Computed values

Ta3W5 (Im-3m) was studied in DFT-r2SCAN, where its distance between the nearest tantalum and tungsten atoms equals 2.78 Å and its NN W–W separation equals 2.78 Å.
Within r2SCAN+rVV10 with HSE06 band edges, tetragonal CuInS2 (110) on an orthorhombic La2TiO5 (001) substrate is found to have a barrier height for holes going from the film to the substrate of 2.46 eV and a barrier height for electrons going from the substrate to the film of -1.44 eV.
Within r2SCAN+rVV10, C13H20BrNO2 (P-1) is found to have an n-type DOS effective mass of 5.3 mₑ, an effective conduction band density of states (300 K) of 3.1e+20 cm^-3, an energy difference between the first and second conduction bands of 0.27 eV, a hole effective mass of 9.8 mₑ, a mh* (DOS) of 7.0 mₑ and a 300 K effective density of valence-band states NV of 4.6e+20 cm^-3.
Within r2SCAN+U, Li2Mn5(PO4)4 (P-1) is found to have an average atomic basin volume of lithium from Bader analysis of 3.6 Å^3, an average atomic basin volume of manganese from Bader analysis of 11.1 Å^3, an average atomic basin volume of phosphorus from Bader analysis of 2.8 Å^3 and an average atomic basin volume of oxygen from Bader analysis of 15.9 Å^3.
copper selenite (P21/c) was studied in DFT-r2SCAN, where its magnetic moment equals 0.00 Bohr magnetons per atom. Measurements on CuSeO3 (Pnma) find a saturation moment per atom of 0.14 μB (powder, magnetometry).
Within DFT-HSE06, Tl2TiBrCl5 (I4mm) is found to have a calculated VBM–CBM gap of 2.79 eV.
Within r2SCAN+rVV10, ordered RbCuSe0.5S0.5 (Amm2) is found to have a calculated VBM–CBM gap of 1.73 eV.
Within DFT-r2SCAN, YRhPd2Ga4 (R-3m) is found to have an Y-site Vzz of 2.36 ×10²¹ V/m², an asymmetry parameter of the electric field gradient at Y of 0.00, a Pd-site Vzz of -1.19 ×10²¹ V/m², an asymmetry parameter of the electric field gradient at Pd of 0.00, an absolute value of eQV_zz/h at the palladium nucleus of 19.0 MHz and a highest nuclear quadrupole resonance frequency of palladium of 5.71 MHz.
Within r2SCAN+rVV10, amorphous germanium-tellurium-selenium (25 at.% Ge, 40 at.% Te and 35 at.% Se) (remark: a learned potential made the glass) is found to have a site-averaged Ge Born charge of 2.36 e, a site-averaged Se Born charge of -1.44 e and a site-averaged Te Born charge of -0.19 e.
The (112) surface of Hf3InO (Cmcm) was studied in DFT-r2SCAN, where its workfunction equals 4.12 eV.
KVP2O7 (P21/c) was studied in DFT-HSE06, where its size of the largest magnetic moment inside any vanadium atomic sphere equals 1.53 μB.
Ca2AgZn2P3 (P63/mmc) was studied in DFT-r2SCAN, where its per-atom electron population of the occupied Ag(4d) states equals 9.8, its occupied Ag 4d band center relative to the Fermi level equals -6.09 eV, its per-atom electron population of the occupied Zn(3d) states equals 10, its occupied Zn 3d band center relative to the Fermi level equals -8.26 eV, its per-atom electron population of the occupied P(3p) states equals 4.8 and its occupied P 3p band center relative to the Fermi level equals -3.60 eV.